{"formula": "α-Ca", "xc": "r²SCAN", "mass density [g/cm³]": 1.54, "decomposition energy (negative if stable) [meV atom⁻¹]": 0, "experimental value": "density 1550 kg/m³, or 1.55 g/cm³ (α fcc, 298 K)"}
{"formula": "rock-salt NaCl", "sg": "Fm-3m", "xc": "AM05", "average volume per atom [Å³/atom]": 23.0, "experimental value": "volume 22.43 Å³/atom (diffraction)"}
{"formula": "orthorhombic LiAuS", "sg": "Cmme, no. 67", "case": "gap: HSE06, wavelength: 589, thickness: 500", "xc": "r2SCAN+rVV10 with independent particles and HSE06's gap, where absorption reaches 1 per μm", "remark": "by direct transitions alone, 0.80 eV above the indirect gap", "photon energy at which the absorption coefficient reaches 1 μm⁻¹ [eV]": 2.83}
{"formula": "rhombohedral AgYMgTe₃", "sg": "R3m, no. 160", "xc": "HSE", "computed energy gap [eV]": 1.94}